DFT results

| Formula | Space group | System | Theory | Remark | Result | measured |
|---|---|---|---|---|---|---|
| C13H15CuN3O5 | Pc | - | r2SCAN+rVV10 | - | n-type DOS effective mass 15 mₑ; effective conduction band density of states (300 K) 1.5e+21 per cm³; gap to the next-higher conduction band in the same spin channel 0.56 eV; hole DOS effective mass 13 mₑ; 300 K effective density of valence-band states N_V 1.2e+21 per cm³; valence-band separation E_v1 − E_v2 within the VBM spin channel 0.29 eV | - |
| AgCuGeSe3 | Cc | - | r2SCAN with spin–orbit coupling | - | SOC-induced valence-band spin splitting 43 meV; spin splitting Δ_CB 47 meV; spin-splitting strength α in the conduction band 0.89 eV Å | - |
| monoclinic MgCa2Li4Si2N6 | C2/m | Cr_Mg defect, defect formation energy minimized over growth conditions | r2SCAN with HSE06 band edges | further charges may be stable | E_form at the VBM (q = -2) 9.62 eV | - |
| orthorhombic bismuth vanadate | - | Va_Bi defect | r2SCAN with HSE06 band edges | further charges may be stable | (+3/+2) charge transition level above the VBM 0.51 eV; (+3/+2) charge transition level below the CBM 3.23 eV; (+2/+1) charge transition level above the VBM 0.84 eV; (+2/+1) charge transition level below the CBM 2.89 eV; (+1/−3) charge transition level above the VBM 0.99 eV; (+1/−3) charge transition level below the CBM 2.74 eV | - |
| Na2MgCl4 | Pbam | - | r2SCAN | - | frequency of the highest phonon mode 358 cm-1; ω_LO,max at Γ 358 cm-1; phonon band center 164 cm-1; Debye temperature Θ_D based on the mean phonon frequency ⟨ω⟩ 315 K; largest frequency gap in the phonon band structure 0 cm-1; vibrational zero-point energy 30.5 meV per atom | - |
| rutile titanium dioxide | P4_2/mnm | Rh_Ti defect | DD-RSH-CAM | further charges may be stable | free-to-bound emission linewidth at room temperature (electron capture in charge state 0) 0.63 eV | - |
| cubic Tl2MgCa | Fm-3m | - | r2SCAN | - | interband ε_2 at 0.5 eV 177; interband ε_2 at 0.75 eV 48; interband ε_2 at 1 eV 23; interband ε_2 at 1.25 eV 13; interband ε_2 at 1.5 eV 10; interband ε_2 at 2 eV 4.3 | - |
| orthorhombic CrWSc | Imma | - | r2SCAN | - | Sc 3d orbital occupancy per atom 1.8; centre of gravity of the occupied Sc 3d states with respect to the Fermi energy -1.41 eV; W 5d orbital occupancy per atom 5.2; centre of gravity of the occupied W 5d states with respect to the Fermi energy -1.99 eV; Cr 3d orbital occupancy per atom 5.0; centre of gravity of the occupied Cr 3d states with respect to the Fermi energy -1.90 eV | - |
| tetragonal YTe2 | P4/nmm | - | r2SCAN+rVV10 | - | frequency of the highest phonon mode 172 cm-1; phonon band center 102 cm-1; Debye temperature Θ_D based on the mean phonon frequency ⟨ω⟩ 195 K; largest frequency gap in the phonon band structure 0 cm-1; vibrational zero-point energy 18.9 meV per atom; c_V(298 K) 0.213 J/(g K) | - |
| 18R-zinc sulfide | R3m | - | Stillinger-Weber (force field) | - | volume per atom 20 Å^3/atom | ZnS (4-layer polytype, P63mc): volume = 19.81 Å³/atom (diffraction) |
| hexagonal Zr5Si3Sb | P6_3/mcm | - | r2SCAN | - | resistivity–mean free path product along the worst axis 43.5 ×10⁻¹⁶ Ω m² | - |
| orthorhombic Pd3CaO6 | Cmmm | temperature: 300 | r2SCAN | - | c-axis lattice thermal conductivity at room temperature from the Boltzmann transport equation with r2SCAN 44.23 W m-1 K-1 | - |